Calculated properties

## Mo2AlRh (space group #25)
HSE results
calculated bandgap: 0.00 eV

## yttrium metaphosphate (space group #20)
r²SCAN results
calculated bandgap: 6.41 eV

## X1-lutetium oxyorthosilicate
HSE results
calculated bandgap: 6.35 eV
measured: Lu2SiO5 (C2/c): optical gap 6.6 eV (8 K)

## In2Ga2SeS3 (space group #6)
HLE16 results
calculated bandgap: 1.10 eV